DFT results

ZnLa2BaS5 [I4/mcm] by PBEsol -> average volume per atom 23 Å³ per atom; vs expt.: volume 24.20 Å³/atom (diffraction)
AlIr4Ta3 [P4/mmm] by r2SCAN -> Fermi-level density of states 0.57 per eV per atom
CsNa3Pb4Cl12 [Im-3] by r2SCAN+rVV10 -> E_form -1.7 eV atom⁻¹
CdAg2GeTe4 [I-4] by r2SCAN -> crystal density 5.85 g/cm3, signed distance to the hull of all other phases (positive above) -5 meV/atom, E_coh per atom 2.69 eV atom⁻¹